First-principles data

WC-type ZrS [P-6m2], -2% biaxial strain in the (10-10) plane by HISS (remark: without LO-TO splitting) → highest Γ-point phonon frequency 361 cm^-1
wolframite-type MgMoO₄ [P2/c, #13] by RPBE → total (electronic + ionic) dielectric constant 17.2; vs experiment: MgMoO4 (C2/m): static permittivity = 7 (polycrystal, microwave measurement)
C₁₀H₁₄N₈O₂ [P-1, #2] by r²SCAN+rVV10 → mean Bader charge on carbon atoms 0.70 e, mean Bader charge on hydrogen atoms 0.36 e, mean Bader charge on oxygen atoms -1.25 e, mean Bader charge on nitrogen atoms -1.19 e
HgI₆InV [P312, #149] by HSE06 → largest unsigned sphere-projected magnetic moment among vanadium sites 2.66 Bohr magnetons, largest unsigned sphere-projected magnetic moment among mercury sites 0.33 Bohr magnetons
Cr₃In₂Mn₃ [Amm2, #38] by r²SCAN → E_f 0.04 eV atom⁻¹
C16H15F3N2S [P-1] by r²SCAN+rVV10 shifted to the HSE06 gap → photon energy hν at the 1 per micron onset of direct absorption 4.30 eV, computed absorption onset relative to the band gap 0.06 eV, photon energy hν at the 10 per micron onset of direct absorption 4.35 eV, linear absorption coefficient (direct transitions, 589 nm) 0.00 per μm, ideal PCE at 0.5 μm absorber thickness (direct transitions only) 0.0 %
NiPS₃ [C2/m, #12] by HSEsol → computed E_g (direct) 2.98 eV; vs experiment: band gap = 1.6 eV
GeRu₂V₂ [R-3m, #166] by r²SCAN → unscreened plasma energy of the conduction electrons 4.09 eV, lowest plasmon energy 20.01 eV, solar absorptance of an opaque sample 43 %, visible light transmission (VLT) through a 10 nm film 11 %, spectral extent of optical hyperbolicity 0.00 eV, average interband contribution to Im(ε) in the 800–2500 nm range 26
AgLi₂Pd₃Sc₆ [Immm, #71] by PBEsol → longitudinal wave speed c_L in a polycrystal 4.964 km/s, shear sound speed (polycrystalline) 2.520 km/s, Debye temperature derived from elastic moduli 320.5 K
F₃Ti [C2/c, #15] by r²SCAN+U → mean Ti spin magnetic moment including the spin polarization it induces 1 Bohr magnetons
Im-3m W(110) on Fm-3m K2PdCl6(111) by r²SCAN+rVV10 (remark: this method failed a lab check: work of separation) → work of separation 1.85 J/m^2
As₂PaY [I4₁/amd, #141] by r²SCAN → mean atomic volume 24.6 A^3/atom
AuNpO₈P₂ [P-1, #2] by r²SCAN+U → magnetic moment on the neptunium atom 1.92 Bohr magnetons
F₄In₂V [I4/mmm, #139] by r²SCAN+U → mean V spin magnetic moment including the spin polarization it induces 3 Bohr magnetons
AlAs0.75Sb0.25/AlAs0.375Sb0.625 on InP(001) by HSE06+SOC → valence band lineup (AlAs₀.₇₅Sb₀.₂₅ measured from AlAs₀.₃₇₅Sb₀.₆₂₅) -0.303 eV, computed band gap E_g of AlAs₀.₇₅Sb₀.₂₅ 1.500 eV, computed band gap E_g of AlAs₀.₃₇₅Sb₀.₆₂₅ 1.414 eV
GaGe₂La₄ [I-42d, #122] by r²SCAN → interband contribution to ε_2 at 0.5 eV 43, interband contribution to ε_2 at 0.75 eV 36, interband contribution to ε_2 at 1 eV 29, interband contribution to ε_2 at 1.25 eV 24, interband contribution to ε_2 at 1.5 eV 20, interband contribution to ε_2 at 2 eV 16
Ca₁₃Sr₃ [Amm2, #38] by r²SCAN → bulk modulus 16 GPa
ScZr4Pt5Sn5 [R3m] by r²SCAN → shear modulus of elasticity 59.7 GPa, modulus of elasticity in tension 157 GPa, Poisson coefficient 0.31, ρ 10.1 g/cc, hydrostatic bulk modulus 140 GPa, universal anisotropy index (5G_V/G_R + K_V/K_R − 6) 0.03
beta-Si3N4 [P63/m], Ge on Si's site next to Hf on Si's site by HSE06 → binding energy (positive = bound) for Fermi level at the valence band maximum -0.06 eV, binding energy (positive = bound) for Fermi level in the middle of the gap -0.06 eV, binding energy (positive = bound) for neutral pair from neutral constituents -0.06 eV
EuK₂Nb₅O₁₅ [Pbam, #55] by r²SCAN → elastic constant C11 279 GPa, elastic constant C12 80.2 GPa, elastic constant C13 79.5 GPa, elastic constant C22 285 GPa, elastic constant C23 99.8 GPa, elastic constant C33 373 GPa
CsSi (001) surface [I4₁/acd, #142] by r²SCAN (remark: may be polar) → γ_surf 0.35 J/m^2
CsBa2Ta3O10 [P4/mmm], W on Ta's site, site 2h at 0.5 0.5 0.21 by r²SCAN with HSE06 band edges (remark: further charges may be stable) → (1+/0) defect level above the top of the valence band 2.93 eV
B₂CNi₂Yb [I4/mmm, #139] by r²SCAN → ρλ along the worst axis 17.2 ×10⁻¹⁶ Ω m²
CaSe₃Sr₂ [P-3m1, #164] by r²SCAN → E_f -2.35 eV atom⁻¹